Simulation summary

MnScO3 (space group P63cm) by r2SCAN+U and HSE06 => frequency of the highest polar LO mode 789 cm-1
BiAsO3 (space group P2_1/c) by r2SCAN+rVV10 => in-plane electron effective mass 0.71 m0, DOS effective mass md* of the conduction band 0.98 m0, conduction-band effective DOS at 300 K 2.4e+19 cm⁻³, energy separation between the two lowest conduction bands 0.00 eV, valence-band hole effective mass 1.5 m0, effective mass of holes within the layers 1.6 m0
akimotoite (MgSiO3), uniaxial strain ε = -4.5% along [1-100] by HSE06 => mean atomic volume 8.5 A^3/atom [observed: unstrained MgSiO3 (R-3): volume 8.75 Å³/atom (diffraction)]
Zr2FeCu (space group P4/mmm) by r2SCAN => main component Vzz of the EFG tensor at Zr 1.11 ×10²¹ V/m², Zr quadrupolar asymmetry parameter ηQ 0.00, size of the Zr NMR quadrupolar coupling CQ 4.72 MHz, frequency of the uppermost Zr NQR line 1.42 MHz, main component Vzz of the EFG tensor at Fe 0.86 ×10²¹ V/m², Fe quadrupolar asymmetry parameter ηQ 0.00
CoSc2IrO8 (space group Cmmm), 193Ir Mössbauer spectrum by r2SCAN => δ(Ir) relative to metallic Ir 1.35 mm/s
MgZnSnSe4 (magnesium zinc tin selenide) (space group I-4) by r2SCAN+rVV10 => elastic modulus c11 50.9 GPa, elastic modulus c12 29.8 GPa, elastic modulus c13 29.8 GPa, elastic modulus c33 53.6 GPa, elastic modulus c44 28.2 GPa, elastic modulus c66 29.4 GPa
L21 Ni2NbAl by r2SCAN => mean phonon frequency ⟨ω⟩ for Ni atoms 118 cm-1, mean phonon frequency ⟨ω⟩ for Nb atoms 179 cm-1, mean phonon frequency ⟨ω⟩ for Al atoms 291 cm-1
ZnSiAs2 (space group Ama2) by r2SCAN => mean atomic volume 21.6 A^3/atom
HfZrP2S2 (space group Imm2) by r2SCAN => L* value 67, a* coordinate in CIELAB color space -2, color parameter b* -7, CIELAB chroma 7
Ca5Mo2N7 (calcium molybdenum nitride) (space group P-1) by r2SCAN (remark: without LO-TO splitting) => highest Γ-point phonon frequency 899 cm-1
intermetallic Sr2PtGa (space group Amm2), (001) surface by r2SCAN+rVV10 => E_surf 0.53 J m⁻²
Pb2CuAuO4 (lead copper gold oxide) (space group P4/mmm) by HSE06 => density of electronic states g(E) within roughly 0.2 eV on either side of the Fermi level 0.275 states/eV per atom